formula; space group; theory; volume [Å³ per atom]; observed
NaAl2SnP3; R3m, no. 160; r2SCAN+rVV10; 22.6; -
Ca2InN; R-3m, no. 166; r²SCAN; 22.9; Ca2InN (Cmcm): volume = 22.16 Å³/atom (diffraction)
SrCuF4; Cmc21, no. 36; r2SCAN+U; 13.6; SrCuF4 (I4/mcm): volume = 14.16 Å³/atom (diffraction)
AlPOSe3; P1, no. 1; GGA-PBEsol; 23.4; -